First-principles data

formula; space group; case; functional; remark; volume [Å³/atom]; experimental value
CuGaSTe; R3m; -; r2SCAN+D3(BJ); -; 21.1; -
orthorhombic intermetallic RhPt3Ga2; No. 26; -; r2SCAN; -; 14.6; -
orthorhombic GeRuSi; No. 62; -; BEEF-vdW; -; 15.1; -
monoclinic InSe; C2/m; -; HSE06+D3; -; 24.9; -
Y6RuS4; Cmcm; -; r2SCAN; -; 22.7; -
trigonal YSc2Se3 (yttrium scandium selenide); No. 164; -; PBEsol; -; 20.8; -
AgCuZnPbSe4; I-4; -; HSE06; -; 25.7; -
WP4; C2/c; -; PET-MAD-S 1.6 (machine-learned potential); -; 16.3; -
Sr3Ca3Pb8S14; Pm; -; r2SCAN+rVV10; -; 25.9; -
wolframite nickel tungsten oxide; -; +1.5% (100) biaxial strain; SevenNet-l3i5 (machine-learned potential); not the ground state; 11.4; unstrained NiWO4 (P2/c): volume 10.65 Å³/atom (diffraction)
orthorhombic intermetallic TiAu5; No. 65; P = 10 GPa; PBEsol; -; 16.0; -
orthorhombic Zn2AlNSe2; No. 36; -; HSE06; -; 18.0; -
tetragonal K2Ba10Sb(BO3)6I; No. 140; -; r2SCAN; -; 18.8; -
rhombohedral FeNi2Te3 (iron nickel telluride); No. 167; -; SevenNet-0 (machine-learned potential); -; 18.3; -
Ba5Ta4O15; P-3m1; -0.8% uniaxial strain along [1-100]; r2SCAN; -; 14.3; unstrained Ba5Ta4O15 (P-3m1): volume 14.23 Å³/atom (diffraction)
RhAsSe; P213; -; PBEsol; -; 17.3; -
La2PtPdP2; P-6m2; -; PBEsol; -; 20.5; -
hexagonal xenon (Xe); No. 194; P = 1.5 GPa; PET-OMat-S+D3(BJ) (machine-learned potential); -; 47.4; -
Nb4W2CoAl; R-3m; -; r2SCAN; -; 16.4; -
monoclinic CaBi2O5 (calcium bismuth oxide); No. 14; -; r2SCAN; -; 18.3; -
cubic Rb4Mg3SnCl12 (rubidium magnesium tin chloride); No. 229; -; r2SCAN+rVV10; -; 26.7; -
tetragonal LiNaAlGaS4; No. 82; -; optB86b-vdW; -; 21.4; -
orthorhombic intermetallic LaCu4In; No. 65; -; HSE03; -; 18.0; -
monoclinic LaBiO4 (lanthanum bismuth oxide); No. 15; +0.5% strain applied along the [010] axis; r2SCAN; -; 14.9; -
NbW2Mo; F-43m; -; PBEsol; -; 16.0; -
triclinic InSnVF6 (indium tin vanadium fluoride); No. 1; -; r2SCAN+U+rVV10; -; 15.7; -
tetragonal RbCl2F; No. 123; -; r2SCAN; -; 27.0; -
rhombohedral LiAl5Sb5I; No. 160; -; r2SCAN+rVV10; -; 28.9; -
Ga5InP4Sb2; Pmm2; -; r2SCAN; -; 23.8; -
211 MAX phase vanadium aluminium carbide; -; -3% strain applied along the [11-20] axis; r2SCAN+D3(BJ)-ATM; -; 11.5; -
La2Cu0.25Pd0.75O4; No. 139; configurationally random alloy; r2SCAN; -; 14.9; -
orthorhombic Fe4Si3Ge3; No. 21; -0.75% strain applied along the [001] axis; PBEsol; -; 12.4; -